Calculated properties

With r2SCAN+D3(BJ), we obtain for ordered AlSe0.75S0.25 (Cm, no. 8) a lowest optical phonon at the zone centre (negative if imaginary) of 69.60 cm⁻¹. With r2SCAN+U, we obtain for BaO16V8 (P-1, no. 2) a magnetic moment of 0.40 μB per atom. With DFT (r2SCAN), we obtain for F8FrPu2 (C2/m, no. 12) a site moments (Pu) of 4.02 μB. With DFT (r2SCAN), we obtain for Pu2Ni3Si (P63/mmc) a largest atomic moment of 4.53 μB, a magnetisation of 0.00 T, a size of the spin polarisation at Fermi level of 0.00 % and a lead of parallel spins over the best other order of -48 meV per magnetic atom. With DFT (r2SCAN), we obtain for NO3Sr2Ta (Immm, no. 71) an electron effective mass of 0.30 electron masses. Calculations on a substitutional N impurity at the Si site (NSi) in Ca3OSi (Imma, no. 74) with r2SCAN with HSE06 band edges yield a transition level above valence band (+1/0) of 0.46 eV and a transition level below conduction band (+1/0) of 0.13 eV. With r2SCAN+rVV10, we obtain for a MnIr(110)/Ba3TiS5(001) junction a shortest distance across of 2.39 Å and an interface dipole of 0.61 eV. Calculations on electrons in BiInWO6 (P-31c) with r2SCAN + SOC yield a highest power factor over relaxation time (300 K) of 9.9 ×10¹⁰ W/(m K² s), a highest power factor over relaxation time (600 K) of 25 ×10¹⁰ W/(m K² s) and a highest power factor over relaxation time (900 K) of 36 ×10¹⁰ W/(m K² s). Calculations on C27H22N2O (P-1) with rVV10 yield a volume of 8.9 Å³ per atom. Experiment gives C27H22N2O (P-1) a volume of 9.21 Å³/atom (110 K, diffraction). Calculations on electron carriers in GeInTe3 (P-31m, no. 162) with HSE06 + SOC yield a Seebeck coefficient at 600 K (doping 1e+18 per cm³) of -581 μV/K, a Seebeck coefficient at 600 K (doping 1e+19 per cm³) of -384 μV/K, a Seebeck coefficient at 600 K (doping 1e+20 per cm³) of -198 μV/K and a Seebeck coefficient at 600 K (doping 1e+21 per cm³) of -58 μV/K. With DFT (r2SCAN), we obtain for a random alloy of AgGa0.633Al0.367O2 (R-3m) a mixing energy of 4.3 meV/atom, an interaction parameter of 0.074 eV per shared site, a density of 6.93 g/cm³ and a volume above Vegard's law of 0.0 %. Calculations on the (010) surface of Cs2PdSb2 (Cmcm, no. 63) (t_film = 22.6 Å) with HISS yield a calculated band gap of 1.38 eV.